marcasite-type FeSe2 (space group Pnnm), +2% uniaxial strain along [001] by DFT-PBEsol -> lowest Γ-point phonon frequency excluding acoustic modes (imaginary reported as negative) 150.3 cm-1, lattice thermal conductivity at 300 K, averaged over x, y and z 28.14 W m-1 K-1, κl,avg (300 K, no isotope scattering) 33.30 W m-1 K-1 [expt.: unstrained FeSe2 (Pnnm): thermal conductivity 7.96 W/(m K) (polycrystal, 99.7% dense, 300 K, less the electrons' part, laser flash)]
NaIn2 (space group P6_3/mmc) by PET-MAD-S 1.6 (machine-learned potential) -> lowest Γ-point phonon frequency excluding acoustic modes (imaginary reported as negative) 53.12 cm-1
cubic Na3Sb (space group Fm-3m) by PET-OMAD-S (machine-learned potential) -> lowest Γ-point phonon frequency excluding acoustic modes (imaginary reported as negative) 84.84 cm-1
Al4P3As (space group P-4m2) by GFN1-xTB (tight binding) -> lowest Γ-point phonon frequency excluding acoustic modes (imaginary reported as negative) 74.78 cm-1
B2NAs (space group P-4m2) by DFT-PBEsol -> lowest Γ-point phonon frequency excluding acoustic modes (imaginary reported as negative) 305.9 cm-1
AlB2-type ZrB2, (11-20) biaxial strain, ε = -1.6% by PET-OMat-S (machine-learned potential) -> lowest Γ-point phonon frequency excluding acoustic modes (imaginary reported as negative) 460.7 cm-1
Bi2Te2S (space group R-3m) by r²SCAN+rVV10 -> lowest Γ-point phonon frequency excluding acoustic modes (imaginary reported as negative) 36.65 cm-1
cubic Rb2S, at a pressure of 6 GPa by DFT-PBEsol -> lowest Γ-point phonon frequency excluding acoustic modes (imaginary reported as negative) 109.3 cm-1, ⟨ε∞⟩ 3.493, long-wavelength index of refraction (isotropic average) 1.869, optical anisotropy Δn (ne − no) 0.000
B1 TiC, +2.25% [110]/[001] shear strain by DFT-PBEsol -> lowest Γ-point phonon frequency excluding acoustic modes (imaginary reported as negative) 527.8 cm-1, dimensionless electron–phonon coupling λel-ph 0.193, conduction-electron mean free path at 300 K 22.47 nm
Au2CuIn (space group P-6m2) by DFT-PBEsol -> lowest Γ-point phonon frequency excluding acoustic modes (imaginary reported as negative) 45.22 cm-1
MgHgS2 (space group P-4m2), -1% biaxial strain in the (001) plane by DFT-PBEsol -> lowest Γ-point phonon frequency excluding acoustic modes (imaginary reported as negative) 50.56 cm-1, lattice thermal conductivity at 300 K, averaged over x, y and z 2.618 W m-1 K-1, 300 K lattice thermal conductivity (LTC) transverse to the c axis 3.161 W m-1 K-1, lattice thermal conductivity in the c direction at 300 K 1.532 W m-1 K-1, κl,avg (300 K, no isotope scattering) 2.646 W m-1 K-1
Hg2ZnS3 (space group P3m1) by Stillinger-Weber (force field) -> lowest Γ-point phonon frequency excluding acoustic modes (imaginary reported as negative) 47.78 cm-1